Simulation summary

Measurements on NaRhO2 (R-3m) find a volume of 10.75 Å³/atom (diffraction). PET-MAD-S 1.6 (machine-learned potential) gives cubic NaRhO2 (space group Fd-3m, cubic) a mean atomic volume of 10.6 A^3/atom. Measurements on CaClF (P4/nmm) find a volume of 17.23 Å³/atom (diffraction). DFT-r2SCAN predicts that PbFCl-type calcium fluorochloride has a mean atomic volume of 17.1 A^3/atom. Experiment gives ZrNbP (Pnma) a volume of 17.08 Å³/atom (diffraction). optB88-vdW predicts that tetragonal ZrNbP (space group I4/mmm, tetragonal) has a mean atomic volume of 17.4 A^3/atom. DFT-r2SCAN gives orthorhombic Ca3Pd4Ge4 (space group Immm, orthorhombic) a mean atomic volume of 20.4 A^3/atom. DFT-r2SCAN gives tetragonal NbAl3 (niobium trialuminide) (space group P4/mmm, tetragonal) a mean atomic volume of 16.5 A^3/atom. DFT-r2SCAN gives CeMn2Si2 (space group I4/mmm) a mean atomic volume of 17.8 A^3/atom. DFT-r2SCAN predicts that monoclinic Ta6W5Ir (space group C2/m, monoclinic) has a mean atomic volume of 16.6 A^3/atom. rev-vdW-DF2 predicts that rhombohedral GeAs2Te4 (space group R-3m, rhombohedral) (-0.5% isotropic strain within the (0001) plane) has a mean atomic volume of 27.7 A^3/atom.